CaNi2O4 in P2/c by r²SCAN+U → theoretical E_g^dir 0.75 eV
alpha-Cs3Sb2Cl9 in P321 by hybrid DFT (HSE06) → theoretical E_g^dir 3.22 eV [measured: Cs3Sb2Cl9 (orthorhombic beta phase, Pnma): optical gap 2.86 eV (UV-vis absorption)]
AtHO6Sr2 in P1 by hybrid DFT (HSE06) → theoretical E_g^dir 3.02 eV, theoretical band gap including spin-orbit coupling 2.95 eV, theoretical SOC-corrected minimum direct gap 3.07 eV
LaO3 in C2/m by hybrid DFT (HSE06) → theoretical E_g^dir 1.76 eV
AsFeTe in P21 by DFT (r2SCAN) → theoretical E_g^dir 0.75 eV, theoretical band gap including spin-orbit coupling 0.66 eV
GeIn2N4Zn in I-42m by r²SCAN+rVV10 → theoretical E_g^dir 0.77 eV
Bi3SbSe6 in P21/m by hybrid DFT (HSE06) → theoretical E_g^dir 1.22 eV, theoretical band gap including spin-orbit coupling 0.86 eV, theoretical SOC-corrected minimum direct gap 0.91 eV
InNaO6Te2 in Pbca by SCAN → theoretical E_g^dir 3.45 eV